DFT results

BeCdSSe in P3m1, -1.2% isotropic strain within the (0001) plane; DFT-PBEsol (remark: doubtful); lattice thermal conductivity κ<sub>L</sub> along c at 300 K 3.812 W/m-K
Ba<sub>2</sub>Cu<sub>2</sub>S<sub>5</sub>U in C2/m; DFT-r2SCAN; theoretical direct band gap 0.66 eV
C<sub>2</sub>Mg<sub>2</sub>Mn in P-3m1; r2SCAN+rVV10; V/N 12.5 Å³ per atom
NbS<sub>3</sub>Se<sub>3</sub>Ti in Pm, wavelength: 633, thickness: 10; r2SCAN, for the best-conducting or the mean polarisation; lowest plasmon excitation energy (polarization-averaged or polarized along the best-conducting direction) 20.37 eV
CuPo<sub>4</sub>Zn<sub>3</sub> in P-43m; r2SCAN+rVV10; mass per unit volume 7.59 g/cc; decomposition energy ΔE<sub>d</sub> (compound minus competing phases) 71 meV/atom; energy of cohesion 2.51 eV/atom; electronic density of states at the Fermi level N(E<sub>F</sub>) 0.42 per eV per atom
3R-AgInO<sub>2</sub>, (0001) plane strained biaxially by +4.5%, remaining dimensions unchanged; DFT-r2SCAN; theoretical direct band gap 1.328 eV [lab value: unstrained AgInO2 (3-layer polytype, R-3m): smallest direct gap = 3.0 eV (powder, diffuse reflectance)]
Ni<sub>2</sub>SiZr in P6<sub>3</sub>/mmc; r2SCAN+rVV10; ΔE<sub>f</sub> -0.77 eV/atom
Sn<sub>5</sub>Sr<sub>19</sub>Te<sub>24</sub> in Pm; r2SCAN+rVV10; mass per unit volume 5.07 g/cc; decomposition energy ΔE<sub>d</sub> (compound minus competing phases) 19 meV/atom; energy of cohesion 4.04 eV/atom